DFT results

Calculations on MgZnSSe (space group P2/m) with PBEsol yield a density of states N(E) averaged over approximately EF ± 0.2 eV of 0.177 states/eV per atom.

With r2SCAN+DMFT at 600 K with J = 0.9 eV and a fixed double counting, we obtain for Zr2Mn3Si (space group P63/mmc) (j: 0.9, double counting: fixed, bands: r2scan, kelvin: 600) a magnetic-ion contribution to the states at the poorer edge of the DMFT gap (0 if there is no gap or a wide band sets it) of 0.00 %.

With HSE06, we obtain for Tl3Ba2NpS6 (space group C2/m) a calculated smallest valence-to-conduction band separation at the same k-point of 1.52 eV.

Calculations on TlScS2 (space group P63/mmc) with r2SCAN yield a wavenumber of the most intense infrared band of 217 cm^-1, a highest infrared intensity among the vibrational modes of 1914 km/mol, a total infrared absorption intensity of 2751 km/mol and an ωLO,max of 367 cm^-1.

With PBEsol, we obtain for a film, in (11-20) orientation, of Ti2GaN (thickness t ≈ 9 Å (ordered-cell indices), Fe substitution at the outermost Ti sites) a total magnetic moment per atom of 0.28 μ_B/atom.

With r2SCAN, we obtain for TiWMn2 (space group P4/mmm) a mean atomic volume of 13.0 Å³ per atom.

Calculations on Ba2SiTe4 (space group P21/m) with strained cells' stresses (r2SCAN+rVV10) yield a longitudinal modulus used as AMSET input of 42 GPa.

With r2SCAN+SOC, we obtain for n-type conduction in LiP5 (space group Pna21) a Seebeck coefficient S at T = 600 K and doping concentration 1e+18 cm⁻³ of -608 uV/K, a Seebeck coefficient S at T = 600 K and doping concentration 1e+19 cm⁻³ of -411 uV/K, a Seebeck coefficient S at T = 600 K and doping concentration 1e+20 cm⁻³ of -223 uV/K and a Seebeck coefficient S at T = 600 K and doping concentration 1e+21 cm⁻³ of -97 uV/K.

Calculations on V2W2Mo5 (space group P-1) with r2SCAN yield an elastic stiffness constant C45 of -14.2 GPa, an elastic stiffness constant C46 of -21.7 GPa and an elastic stiffness constant C56 of -0.2 GPa.

Calculations on Sc4AuNi2Zn (space group R-3m) with SevenNet-0 (machine-learned potential) yield a lowest zone-center optical phonon frequency (negative if imaginary) of 18.94 cm^-1.

Calculations on Zr2P2O (space group C2/m) (-3% (100) biaxial strain, out-of-plane dimension fixed) with r2SCAN yield a lowest zone-center optical phonon frequency (negative if imaginary) of 111.9 cm^-1.

With r2SCAN, we obtain for AgBS2 (space group I-42d) an in-plane (ab) hole effective mass of 0.87 m0 and a mh* along c of 1.8 m0.

With r2SCAN+U, we obtain for SrCoNpO5 (space group C2/c) a principal component of the electric field gradient at the strontium site of 12.6 ×10²¹ V/m², a (Vxx − Vyy)/Vzz at the Sr site of 0.23, a Sr quadrupolar coupling magnitude of 92.6 MHz, a highest pure quadrupole resonance frequency of strontium of 15.4 MHz, a principal component of the electric field gradient at the cobalt site of 3.13 ×10²¹ V/m² and a (Vxx − Vyy)/Vzz at the Co site of 0.17.

With r2SCAN, we obtain for V2CoPd (space group P4/mmm) a volume scaling exponent of the magnetic moment of 5.85 and an inverse volume compressibility of 169 GPa.

With r2SCAN+rVV10, we obtain for trigonal Se (space group P3121) (+2% uniaxial strain along [0001]) a calculated direct gap Eg,dir of 0.951 eV. Measurements on unstrained Se (P3221) find a smallest direct gap of 1.95 eV (at an unstated temperature).

Calculations on Tl3Pm2ErTe6 (space group C2/m) with r2SCAN+rVV10 (remark: 4f levels left out) yield an energy above hull (E_hull) of 2 meV per atom, a mass per unit volume of 7.30 g/cm3 and a formation energy with SOC of -1.202 eV atom⁻¹.